Reported measurements

## Cs6Ho21Te34Cl (C2/m, 124 atoms per cell, 293 K, diffraction)
Experimental results
unit cell volume: 4506 Å³, or 36.34 Å³ per atom

## MgGa2O4 (spinel, Fd-3m, Z = 8)
Experimental results
unit cell volume: 567.3 Å³, or 10.13 Å³ per atom

## InP (F-43m, Z = 4, diffraction)
Experimental results
unit cell volume: 202.1 Å³, or 25.27 Å³ per atom

## HoAu2 (I4/mmm, Z = 2, diffraction)
Experimental results
unit cell volume: 120.9 Å³, or 20.15 Å³ per atom

## NaGd3GeS7 (hexagonal, P63, 24 atoms per cell, single crystal)
Experimental results
unit cell volume: 488.8 Å³, or 20.37 Å³ per atom

## HgBa2Ca2Cu3O8 (tetragonal, P4/mmm, 16 atoms per cell, Tc 133 K)
Experimental results
unit cell volume: 234.8 Å³, or 14.68 Å³ per atom

## Ba2PCl (anti-α-NaFeO2 type, R-3m, hexagonal axes, Z = 3)
Experimental results
unit cell volume: 421.6 Å³, or 35.13 Å³ per atom

## FeS (P-62c, 24 atoms per cell, diffraction)
Experimental results
unit cell volume: 362.3 Å³, or 15.10 Å³ per atom

## AlH10N2OF5 (Pbcn, 76 atoms per cell, diffraction)
Experimental results
unit cell volume: 642.5 Å³, or 8.45 Å³ per atom

## BaTiO3 (P63/mmc, 30 atoms per cell)
Experimental results
unit cell volume: 396.2 Å³, or 13.21 Å³ per atom

## CdTe (zincblende, F-43m, 8 atoms per cell, 298 K)
Experimental results
unit cell volume: 272.2 Å³, or 34.03 Å³ per atom

## C7H10AgN3O3 (P-1, Z = 2, 298 K, diffraction)
Experimental results
unit cell volume: 454.8 Å³, or 9.47 Å³ per atom

## EuMnSbF (P4/nmm, Z = 2, powder)
Experimental results
unit cell volume: 175.4 Å³, or 21.93 Å³ per atom

## ZnCl2 (γ, P42/nmc, Z = 2)
Experimental results
unit cell volume: 145.1 Å³, or 24.19 Å³ per atom

## Mo6S6Br2 (R-3, hexagonal axes, 42 atoms per cell)
Experimental results
unit cell volume: 818.3 Å³, or 19.48 Å³ per atom

## Zr4Ru2N (eta (filled Ti2Ni type), Fd-3m, Z = 16)
Experimental results
unit cell volume: 1861 Å³, or 16.61 Å³ per atom

## KAlO2 (Pbca, 64 atoms per cell, 295 K, Guinier-Hägg X-ray powder diffraction)
Experimental results
unit cell volume: 918 Å³, or 14.34 Å³ per atom

## NaCaBeSi2O6F (P212121, 48 atoms per cell, diffraction)
Experimental results
unit cell volume: 548 Å³, or 11.42 Å³ per atom

## ErAu2 (I4/mmm, Z = 2, diffraction)
Experimental results
unit cell volume: 119.6 Å³, or 19.94 Å³ per atom

## SrFePO4F2 (P21/c, Z = 4, diffraction)
Experimental results
unit cell volume: 436.1 Å³, or 12.12 Å³ per atom

## PrIn4Au2 (Pnma, Z = 4, 293 K, diffraction)
Experimental results
unit cell volume: 627.7 Å³, or 22.42 Å³ per atom

## Bi4S3 (ikunolite, R-3m, hexagonal axes, 21 atoms per cell)
Experimental results
unit cell volume: 584.5 Å³, or 27.83 Å³ per atom

## UIr2 (MgCu2 type, Fd-3m, 24 atoms per cell)
Experimental results
unit cell volume: 421.2 Å³, or 17.55 Å³ per atom

## V2MoO8 (Cmm2, Z = 2, diffraction)
Experimental results
unit cell volume: 290 Å³, or 13.18 Å³ per atom

## Sr2MnCuSO3 (P4/nmm, 16 atoms per cell, diffraction)
Experimental results
unit cell volume: 234.1 Å³, or 14.63 Å³ per atom

## ZnS (hexagonal, P63mc, Z = 2, 299 K)
Experimental results
unit cell volume: 79.22 Å³, or 19.81 Å³ per atom

## Ti3Hg (A15, Pm-3n, 8 atoms per cell)
Experimental results
unit cell volume: 139.6 Å³, or 17.44 Å³ per atom

## IrO2 (tetragonal, P42/mnm, 6 atoms per cell)
Experimental results
unit cell volume: 63.83 Å³, or 10.64 Å³ per atom

## Ce(OH)3 (hexagonal, P63/m, 14 atoms per cell)
Experimental results
unit cell volume: 139.8 Å³, or 9.98 Å³ per atom

## NaTaO3 (perovskite, Pm-3m, 5 atoms per cell, cubic perovskite cell)
Experimental results
unit cell volume: 58.86 Å³, or 11.77 Å³ per atom

## KBr (NaCl structure, Fm-3m, 8 atoms per cell, x-ray diffraction)
Experimental results
unit cell volume: 284.6 Å³, or 35.58 Å³ per atom

## Dy2Be2GeO7 (P-421m, 24 atoms per cell, diffraction)
Experimental results
unit cell volume: 265.3 Å³, or 11.06 Å³ per atom